First-principles data

PBEsol+DMFT gives Ti2CoPd2Si4 (P-3m1) an electronic heat capacity coefficient γ of 19.458 mJ/(mol K²). DFT (r2SCAN) gives BaMg3Pt (Pm-3m, no. 221) an energy above hull of 33 meV/atom, a cohesive energy of 3.05 eV/atom, a states at Fermi level of 0.46 per eV per atom, an unenhanced Sommerfeld coefficient of 5.45 mJ/(mol K²), a density of 4.92 g/cm³ and a formation energy with spin-orbit coupling of -0.471 eV/atom. DFT (r2SCAN) predicts that Ca2Ni3N2 (Cmce, no. 64) has an energy above hull of 56 meV/atom, a cohesive energy of 4.55 eV/atom, a states at Fermi level of 0.37 per eV per atom, an unenhanced Sommerfeld coefficient of 6.16 mJ/(mol K²) and a density of 4.37 g/cm³. DFT (r2SCAN) predicts that Ta4NbW4 (I4/mmm) has an energy above hull of 37 meV/atom, a cohesive energy of 7.85 eV/atom, a states at Fermi level of 0.83 per eV per atom, an unenhanced Sommerfeld coefficient of 17.73 mJ/(mol K²), a density of 16.93 g/cm³ and a formation energy with spin-orbit coupling of -0.057 eV/atom. r2SCAN+rVV10 predicts that CsLiCl2 (P4/nmm) has a vibrational entropy (50 K) of 26.4 J/(mol K), a vibrational entropy (100 K) of 64.8 J/(mol K), a vibrational entropy (200 K) of 120.0 J/(mol K), a vibrational entropy (298 K) of 156.8 J/(mol K), a vibrational entropy (600 K) of 224.4 J/(mol K) and a vibrational entropy (1000 K) of 274.8 J/(mol K). r2SCAN, harmonic, at constant volume gives GdAuTe2 (P-42_1m, no. 113) a harmonic heat capacity at 298 K by r2SCAN of 98.0 J/(mol K). PBEsol+DMFT gives Ni5Pb (Cmmm) an electronic heat capacity coefficient γ of 34.206 mJ/(mol K²). r2SCAN+rVV10 gives Bi6TeO12 (R-3) an isochoric heat capacity (50 K) of 104 J/(mol K), an isochoric heat capacity (100 K) of 211 J/(mol K), an isochoric heat capacity (200 K) of 336 J/(mol K), an isochoric heat capacity (298 K) of 395 J/(mol K), an isochoric heat capacity (600 K) of 450 J/(mol K) and an isochoric heat capacity (1000 K) of 466 J/(mol K). DFT (r2SCAN) predicts that TiTaMoRh (F-43m, no. 216) has an energy above hull of 25 meV/atom, a cohesive energy of 6.43 eV/atom, a states at Fermi level of 0.36 per eV per atom, an unenhanced Sommerfeld coefficient of 3.40 mJ/(mol K²), a density of 11.37 g/cm³ and a formation energy with spin-orbit coupling of -0.504 eV/atom. DFT (r2SCAN) gives Sc6AgTe2 (Pnma) an energy above hull of 6 meV/atom, a cohesive energy of 4.18 eV/atom, a states at Fermi level of 0.83 per eV per atom, an unenhanced Sommerfeld coefficient of 17.73 mJ/(mol K²), a density of 4.95 g/cm³ and a formation energy with spin-orbit coupling of -0.672 eV/atom. PBEsol+DMFT predicts that HfNi2Al5 (I4/mmm) has an electronic heat capacity coefficient γ of 5.816 mJ/(mol K²). r2SCAN+rVV10 gives Ba6SbPo2I3 (C2/m) an energy above hull of 0.0 meV/atom, a cohesive energy of 3.84 eV/atom, a states at Fermi level of 0.37 per eV per atom, an unenhanced Sommerfeld coefficient of 10.6 mJ/(mol K²), a density of 5.50 g/cm³ and a formation energy with spin-orbit coupling of -1.688 eV/atom. r2SCAN+U predicts that SrLa2Mn3O9 (P-3m1) has an energy above hull of 13 meV/atom, a states at Fermi level of 0.07 per eV per atom, an unenhanced Sommerfeld coefficient of 2.4 mJ/(mol K²) and a density of 6.41 g/cm³. DFT (r2SCAN) gives Nb14MoZn (P4/mmm, no. 123) an energy above hull of 35 meV/atom, a cohesive energy of 6.08 eV/atom, a states at Fermi level of 1.07 per eV per atom, an unenhanced Sommerfeld coefficient of 40.3 mJ/(mol K²) and a density of 8.59 g/cm³. PBEsol+DMFT predicts that A15 V3Pd (Pm-3n, no. 223) has an electronic heat capacity coefficient γ of 25.852 mJ/(mol K²). DFT (r2SCAN) gives Mn3PdS6 (R-3) an energy above hull of 57 meV/atom, a cohesive energy of 3.88 eV/atom, a states at Fermi level of 0.23 per eV per atom, an unenhanced Sommerfeld coefficient of 5.4 mJ/(mol K²) and a density of 4.28 g/cm³. r2SCAN+rVV10 predicts that NaAgPbBr4 (Imma, no. 74) has a vibrational entropy (50 K) of 87.5 J/(mol K), a vibrational entropy (100 K) of 175.7 J/(mol K), a vibrational entropy (200 K) of 286.3 J/(mol K), a vibrational entropy (298 K) of 353.5 J/(mol K), a vibrational entropy (600 K) of 474.6 J/(mol K) and a vibrational entropy (1000 K) of 563.5 J/(mol K). DFT (r2SCAN) gives Ag3In with 1/15 of the Ag sublattice occupied by Cu and 2/5 of the In sublattice by Zn a volume change on forming from the elements of -4.17 %, a heat of formation of -0.0127 eV/atom and an energy above competing phases of 0.032 eV/atom. PBEsol+DMFT predicts that TaMo2C2 (P4/mbm, no. 127) has an electronic heat capacity coefficient γ of 6.500 mJ/(mol K²). PBEsol+DMFT gives PdSn (Pnma) (-1.6% uniaxial strain along [010]) an electronic heat capacity coefficient γ of 1.060 mJ/(mol K²). Experiment gives CaMg(CO3)2 (R-3) a standard entropy of 155.2 J/(mol K) (298.15 K, evaluated compilation). r2SCAN, harmonic predicts that dolomite CaMg(CO3)2 has a ratio of the lowest phonon gap's upper edge to its lower (1 if there is no gap) by r2SCAN of 1.57, a zero-point energy by r2SCAN of 106.3 meV per atom and a vibrational entropy at 298 K by r2SCAN of 154 J/(mol K). DFT (r2SCAN) predicts that Co2NiPd6 (C2/m, no. 12) has an energy above hull of 33 meV/atom, a cohesive energy of 4.30 eV/atom, a states at Fermi level of 0.72 per eV per atom, an unenhanced Sommerfeld coefficient of 15.21 mJ/(mol K²) and a density of 10.81 g/cm³. PBEsol+DMFT gives Ti2Se (P63/mmc) (on the lattice of Zr2Se) an electronic heat capacity coefficient γ of 8.253 mJ/(mol K²). PBEsol+DMFT predicts that HfZrRh4 (F-43m, no. 216) has an electronic heat capacity coefficient γ of 17.592 mJ/(mol K²).